## SrZnGa (P63/mmc)
PET-OMat-S (machine-learned potential) results
formation energy per atom: -0.37 eV atom⁻¹

## RbCr₃S₅ (201̄) (C2/m)
r²SCAN results
remark: may be polar
surface formation energy: 0.49 J/m²

## Rb₂NaRhH₆ (P3̄m1)
HSE06 results
calculated minimum direct band gap: 4.51 eV
calculated Eg (with SOC): 4.38 eV

## anatase (TiO₂)
DD-RSH-CAM results
calculated Eg^dir: 5.041 eV
experiment: smallest direct gap = 3.5 eV (anatase)

## NpCo₂ (R3m)
r²SCAN results
cell volume per atom: 14.9 A^3/atom
experiment: NpCo2 (Fd-3m): volume = 14.56 Å³/atom (diffraction)

## MgGaAlO4 (P4122)
r²SCAN results
remark: signs depend on the cell's orientation
Pockels coefficient r41: 0.00 pm/V

## Cs2Ag2HfS4 (C222)
full matrix elements in PBEsol, on HSE06's bands results
μn computed using full matrix elements: 38 cm²/(V s)
hole mobility calculated with full matrix elements: 8 cm²/(V s)

## TlNiF₆ (P1̄)
r2SCAN+U results
effective mass mn* for electrons 4° away from [101̄]: 3.5 m_0
effective mass mn* for electrons 13° away from [110]: 5.9 m_0
effective mass mn* for electrons 24° away from [11̄1]: 15 m_0

## LaRh₆Ge₃As (P6̄m2)
r²SCAN results
formation energy per atom: -0.78 eV atom⁻¹

## Ca₂Mg₃Pt₂In (Cm)
r²SCAN results
ε1 at 633 nm: -9.7
absorptive part ε2 of the complex permittivity for 633 nm light: 11

## ErHCl (R3̄m), electrons as charge carriers
r2SCAN with spin–orbit coupling results
remark: The undoped crystal's own electrons and holes change the coefficient by 10 μV/K or more up to 10²¹ per cm³ at 300 K, up to 10²¹ at 600 K and up to 10²¹ at 900 K, and the second set's often at heavier doping and lower temperature too. Those values hang on the overlap, and on giving electrons and holes the same relaxation time. r2SCAN can close a real gap. In the DFT code and without spin-orbit coupling, HSE06 gives these bands no gap
Seebeck coefficient α for a doping density of 1e+18/cm³ at 600 K: -33 uV/K
Seebeck coefficient α for a doping density of 1e+19/cm³ at 600 K: -33 uV/K
Seebeck coefficient α for a doping density of 1e+20/cm³ at 600 K: -35 uV/K
Seebeck coefficient α for a doping density of 1e+21/cm³ at 600 K: -38 uV/K

## ordered Mg₀.₅Hg₀.₅Se (Cm), hole-type charge carriers
HSE06 with spin–orbit coupling results
Seebeck coefficient α for a doping density of 1e+18/cm³ at 900 K: 686 uV/K
Seebeck coefficient α for a doping density of 1e+19/cm³ at 900 K: 489 uV/K
Seebeck coefficient α for a doping density of 1e+20/cm³ at 900 K: 297 uV/K
Seebeck coefficient α for a doping density of 1e+21/cm³ at 900 K: 133 uV/K